Computed values

formula  space group  system  method  result  measured
rhombohedral WLa6O12  #148  vacancy on the La sublattice  r2SCAN with HSE06 band edges  zero-phonon line energy E_ZPL for capture of an electron by the defect with charge -2 2.53 eV; reorganisation energy λ for electron capture by a centre of charge -2 0.95 eV; average phonon energy ⟨ħω⟩ for electron trapping at a defect of charge -2 42 meV; Huang–Rhys factor (lower bound) for electron capture in the -2 charge state 22.6; classical nonradiative multiphonon (NMP) barrier for electron capture in charge state -2 0.67 eV; free-to-bound emission peak (radiative electron capture, initial q = -2) 1.59 eV  -
T′-Sm2CuO4  I4/mmm  -  r2SCAN+U  net magnetisation without the 4f contribution 0.00 μB per formula unit  -
trigonal Ga2In2MgSr  #164  -  r²SCAN  nearest-neighbour bond length d(In–Ga) 2.78 Å; nearest-neighbour bond length d(Mg–In) 3.15 Å; nearest-neighbour bond length d(Sr–Ga) 3.49 Å  -
cubic GaP (110)/cubic MgAl2O4 (110) stack  -  -  r2SCAN+rVV10  work of separation 1.18 J/m^2; shortest nearest-neighbour distance across the interface 1.93 Å; interface dipole Δ 1.17 eV  -
monoclinic MnCoSeO6  #15  -  r2SCAN+U  E above hull 119 meV/atom; mass density 5.59 g cm⁻³  -
tetragonal RuCoCaSi2  #119  -  r²SCAN  mean ε2 over 800–2500 nm (interband only, no Drude term) 21  -
rhombohedral NpHgRb2Cl6  #148  -  r2SCAN+rVV10  Np local moment 2.87 μ_B  -
CaPdGaSn  R3m  -  r²SCAN  reflectivity at 450 nm 39 %; reflectivity at 550 nm 49 %; reflectivity at 633 nm 58 %; reflectivity at 650 nm 58 %  -
hexagonal RuV3Zr2  #194  neutral vacancy on the Ru sublattice, Ru-rich conditions  r²SCAN  unrelaxed defect formation energy 4.60 eV; change in total magnetic moment 2.2 μ_B  -
orthorhombic Fe2BaSe3  #26  -  r2SCAN+rVV10  largest spin magnetic moment in an atom-centered sphere 3.18 μ_B; ΔE (lowest non-altermagnetic order minus lowest altermagnetic order) -110 meV per magnetic atom  Fe2BaSe3 (orthorhombic Pnma): ordered moment = 2.8 μB (powder, for Fe, neutron scattering)
PbSn3Br8  R-3m  -  r2SCAN+rVV10  basal-plane hole effective mass 1.4 mₑ; hole effective mass along the c axis 1.5 mₑ  -
triclinic MnKSe2  #2  -  r2SCAN+rVV10  electron effective mass me* at 11° from a 1.2 mₑ; effective electron mass at 5° to the c direction 5.7 mₑ; me* at 3° from the (010) plane normal 35 mₑ  -
hexagonal IrLaSb  #189  -  r²SCAN  real part ε1 of the complex permittivity for 633 nm light 11; Im(ε) at 633 nm 14  -
rhombohedral Pt2RhRuLa6  #146  -  r²SCAN  interband part of Im ε(ω) at a photon energy of 0.5 eV 50; interband part of Im ε(ω) at a photon energy of 0.75 eV 38; interband part of Im ε(ω) at a photon energy of 1 eV 33; interband part of Im ε(ω) at a photon energy of 1.25 eV 30; interband part of Im ε(ω) at a photon energy of 1.5 eV 24; interband part of Im ε(ω) at a photon energy of 2 eV 16  -
FeCoIrZn  F-43m  -  r²SCAN  density of states at the Fermi level 0.59 per eV per atom  -
Cu2InAlS4  I-42m  -  r²SCAN  bulk modulus 82 GPa  -
monoclinic NbTi4Te8  #12  -  r2SCAN+rVV10  stiffness coefficient c46 -7.9 GPa  -
monoclinic PaEr2Rb2S6  #12  -  r2SCAN+rVV10  net magnetisation without the 4f contribution 1 μB per formula unit; magnetization excluding 4f moments 0.036 T  -
tetragonal CuTiMg2  #139  -  r2SCAN+SOC  V/N 17.5 Å3/atom  -
orthorhombic PdFePt2  #44  -  GGA-PBEsol  E_f -0.01 eV per atom  -
K2Al2As2O7  P-3m1  -  r²SCAN  Vzz at the K nucleus 1.06 ×10²¹ V/m²; EFG asymmetry parameter η at the K site 0.00; magnitude of CQ(K) 1.55 MHz; highest NQR transition frequency for K 0.776 MHz; Vzz at the Al nucleus -1.41 ×10²¹ V/m²; EFG asymmetry parameter η at the Al site 0.00  -
monoclinic BaPdS2O8  #12  substitutional La impurity at the Ba site  r2SCAN with HSE06 band edges  number of unpaired electrons per defect of charge +1 0.00; number of unpaired electrons per defect of charge 0 1  -
orthorhombic LiVO5Te  #19  -  r²SCAN  Vzz at the Li nucleus -0.098 ×10²¹ V/m²; EFG asymmetry parameter η at the Li site 0.94; magnitude of CQ(Li) 0.095 MHz; highest NQR transition frequency for Li 0.054 MHz; Vzz at the V nucleus -5.83 ×10²¹ V/m²; EFG asymmetry parameter η at the V site 0.23  -
Sr-åkermanite (strontium magnesium disilicate)  -  -  r²SCAN  basal-plane hole effective mass 18 mₑ; hole effective mass along the c axis 1.7 mₑ  -